r²SCAN run on NaCuFe2O4 (C2) finished: density ρ = 3.98 g/cm3, cohesive energy = 4.67 eV/atom
r²SCAN run on monoclinic CuMnO₂ finished: magnetization M = 0.00 Bohr magnetons per atom
GGA-PBEsol run on In₃BSb₄ (P4̄3m, cubic) (remark: without LO-TO splitting) finished: maximum zone-center phonon frequency (no LO-TO splitting) = 450 1/cm
r2SCAN+rVV10 run on PtBr₄ (platinic bromide) (P2₁/c, monoclinic) finished: density ρ = 6.06 g/cm3, energy relative to the most stable decomposition products = 7 meV atom⁻¹, cohesive energy = 2.72 eV/atom [expt.: PtBr4 (Pbca): cohesive energy 2.43 eV per atom (heats of formation)]
r2SCAN+rVV10 run on CaC2 (Immm) finished: magnetization M = 0.00 Bohr magnetons per atom
rev-vdW-DF2 run on Tl₂LuPtTe₄ (R3̄m, rhombohedral) finished: formation energy = -0.58 eV/atom
PBE+D3 run on GaS (gallium monosulfide), free-standing 2D crystal, two layers, turned 180°, S over Ga finished: CBM depth below vacuum = 3.92 eV
GGA-PBEsol run on In₂AlP₃ (Cc, monoclinic), (010) facet, 7.0 Å film finished: theoretical Eg^dir = 1.491 eV
GGA-PBE run on AlB₃N₄, free-standing 2D crystal finished: ionisation energy = 5.58 eV
HSE06@PBE run on 2H-SnS2 (P-3m1), +1.5% biaxial strain in the (0001) plane (remark: doubtful: the cell may not be fully relaxed) finished: theoretical Eg^dir = 2.165 eV [expt.: unstrained SnS2 (CdI2 type, P-3m1): smallest direct gap 2.88 eV (single crystal, forbidden direct transitions, optical absorption)]
LDA run on calcite-type nitrate of soda, at 2.5 GPa finished: theoretical bandgap energy = 3.04 eV
r2SCAN+rVV10 run on K₂SnSe₃ (Cmc2₁, orthorhombic) finished: formation energy = -0.99 eV/atom
r2SCAN+rVV10 run on VMnNi₂Sb₂ (R3m, rhombohedral) finished: magnetization M = 1.00 Bohr magnetons per atom
PET-OMat-S (machine-learned potential) run on NaLi₂Bi (Fm3̄m, cubic) finished: V/N = 21.6 Å³/atom
r2SCAN+rVV10 run on Ca₂PtGe₃ (P6/mmm, hexagonal) finished: spin polarization of the current (negative for minority spin) = 0.0 %, rms electron velocity at the Fermi level = 6.11 10⁵ m/s, smallest principal value of the plasma frequency tensor = 2.82 eV, electron mean free path–resistivity product λρ_0 = 31.1 10⁻¹⁶ Ω m², ρλ figure of merit along the optimum axis = 19.9 10⁻¹⁶ Ω m², ρ × λ (worst-case axis) = 43.2 10⁻¹⁶ Ω m²
GGA-PBEsol run on NiAs-type SnCu, +1% uniaxial strain along [0001] finished: resistivity ρ at 300 K = 5.6 micro-ohm cm
GGA-PBE run on LiY₂Si₂ (P4/mbm, tetragonal) finished: magnetization M = 0.00 Bohr magnetons per atom
r²SCAN run on Sr₃Fe₄O₁₂ (R3m, rhombohedral) finished: formation energy = -1.97 eV/atom
GGA-PBEsol run on Cs₃TiS₄ (Pmm2, orthorhombic) finished: density ρ = 3.70 g/cm3
r²SCAN run on Nb2SiB2 (P63/mmc), no spin finished: G = 141 GPa, tensile modulus = 352 GPa
r2SCAN+rVV10 run on NaFe2OsO6 (R3) finished: density ρ = 6.58 g/cm3, energy relative to the most stable decomposition products = 74 meV atom⁻¹, cohesive energy = 5.20 eV/atom
r2SCAN with spin-orbit coupling run on Hg₃BrF₅ (Cm, monoclinic) finished: VB-edge spin splitting Δv from r2SCAN = 74 meV, Rashba parameter at the VBM (r2SCAN) = 0.51 eV Å, single-axis spin fraction at the valence band edge in r²SCAN = 99 %, overall weight of one spin axis in the VB-edge spin texture with the r2SCAN meta-GGA = 99 %, r²SCAN spin-splitting energy ΔE at the CBM = 2 meV
CHGNet 0.3.0 (machine-learned potential) run on TaW₂O₈ (Cmmm, orthorhombic) finished: V/N = 12.2 Å³/atom
GGA-PBEsol run on rock-salt lithium chloride, +2.4% biaxial strain in the (001) plane (remark: doubtful) finished: hole effective mass mh* harmonically averaged over directions = 1.112 m0
GGA-PBE run on YAs (P63/mmc), no spin finished: V/N = 25.6 Å³/atom [expt.: YAs (Fm-3m): volume 24.21 Å³/atom (diffraction)]
r²SCAN run on YPtAl (P6̄2m, hexagonal) finished: density ρ = 8.76 g/cm3, energy relative to the most stable decomposition products = 33 meV atom⁻¹, cohesive energy = 5.67 eV/atom, N(EF) = 0.65 per eV per atom
r²SCAN run on lacunar spinel GaTa₄Se₈, neutral gallium on the selenium site (3-fold site), 26-atom cell finished: N(E) within ~0.4 eV of EF = 0.336 states/eV per atom
r²SCAN run on ScMo₂ (Fd3̄m, cubic) finished: ρph(300 K) along the best-conducting direction (r2SCAN) = 23.17 micro-ohm cm, maximum-to-minimum directional resistivity ratio from the r²SCAN functional = 1, electrical resistivity due to phonon scattering at 77 K, calculated with Ziman's formula and the r2SCAN functional = 3.81 micro-ohm cm, r2SCAN phonon-limited TCR at room temperature = 0.359 % per K, Drude momentum relaxation time at room temperature calculated with r²SCAN = 6.5 fs, Drude plasma frequency calculated with r2SCAN = 5.70 eV
r²SCAN run on PdP3 (Im-3) finished: density ρ = 4.84 g/cm3, energy relative to the most stable decomposition products = 81 meV atom⁻¹, cohesive energy = 3.86 eV/atom, N(EF) = 0.48 per eV per atom [expt.: density 5.787 g/cm³ (x-ray)]
GGA-PBE run on Li2MgIn (Fm-3m) finished: min. optical phonon freq. at Γ (imag. as negative) = 140.8 1/cm
r²SCAN run on VSb2 (I4/mcm) finished: largest local moment = 2.14 μ_B, magnetization = 0.00 T, magnitude of the spin polarization at the Fermi level = 0.0 %, E(lowest non-FM order) − E(FM) = -67.9 meV per magnetic atom
r2SCAN+rVV10 run on LiTlZn2S4 (I-4) finished: magnetization M = 0.00 Bohr magnetons per atom